First-principles data

| Crystal | Space group | System | Method | V(300 K) from SCPH with an ML potential [Å3/atom] | Vibrational entropy at 300 K from SCPH with a machine-learning potential [J/(mol K)] | experiment |
|---|---|---|---|---|---|---|
| B1 strontium monoxide (SrO) | - | temperature: 300 | PET-MAD, anharmonic (SCPH), at 300 K (on a structure that the potential relaxed and DFT didn't) | 17.44 | 54.6 | volume 17.19 Å³/atom (298 K, diffraction), standard entropy 54.4 J/(mol K) (298.15 K, evaluated compilation) |
| orthorhombic Sn2AgSbTe4 | Cmmm | temperature: 300 | PET-OMAD, anharmonic (SCPH), at 300 K (on a structure that the potential relaxed and DFT didn't) | 29.45 | 402.4 | - |
| orthorhombic BaLiI3 | Cmcm | temperature: 300 | PET-OMAD, anharmonic (SCPH), at 300 K (on a structure that the potential relaxed and DFT didn't) | 36.03 | 250.5 | - |
| orthorhombic CuNaSe | Cmcm | temperature: 300 | PET-MAD, anharmonic (SCPH), at 300 K, on a structure that the potential relaxed and DFT didn't | 22.44 | 124.5 | CuNaSe (P4/nmm): volume 19.11 Å³/atom (diffraction) |
| tetragonal Ni2NbMgSb2 | P-4m2 | temperature: 300 | PET-OMAD, anharmonic (SCPH), at 300 K, on a structure that the potential relaxed and DFT didn't | 17.88 | 191.4 | - |
| HfW3O8 | P3m1 | temperature: 300 | PET-MAD, anharmonic (SCPH), at 300 K, on a structure that the potential relaxed and DFT didn't | 11.66 | 209 | - |
| Li2As | Fm-3m | temperature: 300 | PET-OMAD, anharmonic (SCPH), at 300 K, on a structure that the potential relaxed and DFT didn't | 18.44 | 85.5 | - |
| tetragonal Cd4CsP3 | P4/mmm | temperature: 300 | PET-OMAD, anharmonic (SCPH), at 300 K (on a structure that the potential relaxed and DFT didn't) | 25.73 | 340.8 | - |
| PbBrCl | F-43m | temperature: 300 | PET-OMAD, anharmonic (SCPH), at 300 K (on a structure that the potential relaxed and DFT didn't) | 30.82 | 148.8 | - |
| monoclinic Ti3Y2O9 | Cc | temperature: 300 | PET-MAD, anharmonic (SCPH), at 300 K, on a structure that the potential relaxed and DFT didn't | 12.08 | 255 | - |
| orthorhombic Cu2Li2Na2Se3 | Immm | temperature: 300 | PET-MAD, anharmonic (SCPH), at 300 K, on a structure that the potential relaxed and DFT didn't | 18.81 | 314.1 | - |
| KNaAl2Te4 | I422 | temperature: 300 | PET-OMAD, anharmonic (SCPH), at 300 K, on a structure that the potential relaxed and DFT didn't | 30.36 | 333.6 | - |
| LiGaGe-type lithium zinc antimonide (LiZnSb) | - | temperature: 300 | PET-OMAD, anharmonic (SCPH), at 300 K (on a structure that the potential relaxed and DFT didn't) | 20.14 | 107.7 | - |
| rhombohedral LaLiTe2 | R-3m | temperature: 300 | PET-OMat, anharmonic (SCPH), at 300 K (on a structure that the potential relaxed and DFT didn't) | 32.62 | 178.8 | - |
| cubic calcium zirconium hexafluoride (CaZrF6) | Fm-3m | temperature: 300 | PET-MAD, anharmonic (SCPH), at 300 K, on a structure that the potential relaxed and DFT didn't | 19.31 | 227.2 | - |
| rhombohedral Y2Sr2P3H | R-3m | temperature: 300 | PET-OMat, anharmonic (SCPH), at 300 K, on a structure that the potential relaxed and DFT didn't | 24.90 | 240.0 | - |
| antiperovskite SnCa3O | - | temperature: 300 | PET-MAD, anharmonic (SCPH), at 300 K, on a structure that the potential relaxed and DFT didn't | 22.75 | 153.5 | volume 22.59 Å³/atom (diffraction) |
| NaAlSn | P4/nmm | temperature: 300 | PET-OMAD, anharmonic (SCPH), at 300 K (on a structure that the potential relaxed and DFT didn't) | 25.48 | 114.9 | - |
| cubic CsGeI3 (cesium triiodogermanate) | Pm-3m | temperature: 300 | PET-OMAD, anharmonic (SCPH), at 300 K (on a structure that the potential relaxed and DFT didn't) | 41.47 | 299.0 | CsGeI3 (R3m): volume 42.79 Å³/atom (293 K, diffraction) |
| PbSn2GeTe4 | R3m | temperature: 300 | PET-OMAD, anharmonic (SCPH), at 300 K (on a structure that the potential relaxed and DFT didn't) | 30.73 | 403.2 | - |
| SrBiO2I | Cmcm | temperature: 300 | PET-MAD, anharmonic (SCPH), at 300 K, on a structure that the potential relaxed and DFT didn't | 23.67 | 167.5 | volume 22.80 Å³/atom (diffraction) |
| cubic Be4TeO7 | F-43m | temperature: 300 | PET-MAD, anharmonic (SCPH), at 300 K, on a structure that the potential relaxed and DFT didn't | 9.24 | 119 | volume 9.06 Å³/atom (diffraction) |
| trigonal CsRbNa2O4 | P-3m1 | temperature: 300 | PET-MAD, anharmonic (SCPH), at 300 K (on a structure that the potential relaxed and DFT didn't) | 17.91 | 242.4 | - |
| orthorhombic CuAgK2O4 | Amm2 | temperature: 300 | PET-MAD, anharmonic (SCPH), at 300 K, on a structure that the potential relaxed and DFT didn't | 18.75 | 204.0 | - |